Computed values

* Al2SrC2 (P-3m1, no. 164), (0001)-plane biaxial strain: -0.5%: r²SCAN lowest Γ-point phonon frequency excluding acoustic modes (imaginary reported as negative) 144.7 1/cm, lattice thermal conductivity at room temperature, averaged over x, y and z 22.15 W m⁻¹ K⁻¹, phonon thermal conductivity κph in the plane normal to c at room temperature 25.76 W m⁻¹ K⁻¹, κph ∥ c at room temperature 14.93 W m⁻¹ K⁻¹, directionally averaged lattice thermal conductivity at room temperature without isotope scattering 22.35 W m⁻¹ K⁻¹
* MnSe (P4/nmm): HSE computed smallest direct gap 3.01 eV; vs experimental value: MnSe (F-43m): band gap = 3.4 eV (film)
* VAlO4 (C2/m, no. 12), substitutional N impurity at the O site, site multiplicity 4, Wyckoff letter i, coordinates 0.14, 0, 0.01: r2SCAN with HSE06 band edges (remark: further charges may be stable) emission bandwidth at room temperature for electron capture by a center of charge 0 0.71 eV
* Sc4ON3 (Pm-3m, no. 221): r²SCAN imaginary part of the interband dielectric function at 3 eV 3.1, imaginary part of the interband dielectric function at 5 eV 4.9
* YSr4Te5 (I4/m, no. 87): r2SCAN+rVV10 4d orbital population per Y atom (occupied states) 2.0, 5s orbital population per Te atom (occupied states) 1.8, EF-referenced center of mass of the occupied Te 5s partial DOS -12.25 eV, 5p orbital population per Te atom (occupied states) 5.2, EF-referenced center of mass of the occupied Te 5p partial DOS -3.84 eV
* Rh3Ru (P4/mmm, no. 123): r²SCAN atomic volume 13.7 A^3/atom
* tetragonal TiBaO3, electron carriers: HSE06+SOC Seebeck coefficient at room temperature and a carrier concentration of 1e+18 cm⁻³ -519 μV K⁻¹, Seebeck coefficient at room temperature and a carrier concentration of 1e+19 cm⁻³ -324 μV K⁻¹, Seebeck coefficient at room temperature and a carrier concentration of 1e+20 cm⁻³ -148 μV K⁻¹, Seebeck coefficient at room temperature and a carrier concentration of 1e+21 cm⁻³ -33 μV K⁻¹
* W2ZnSi3 (P4mm): GGA-PBEsol lowest Γ-point phonon frequency excluding acoustic modes (imaginary reported as negative) 125.8 1/cm, ab-plane electron-phonon resistivity at room temperature 79.66 μΩ-cm, c-axis resistivity due to electron-phonon scattering at room temperature 118.5 μΩ-cm, λep 1.063, electronic mean free path ℓ at room temperature 1.564 nm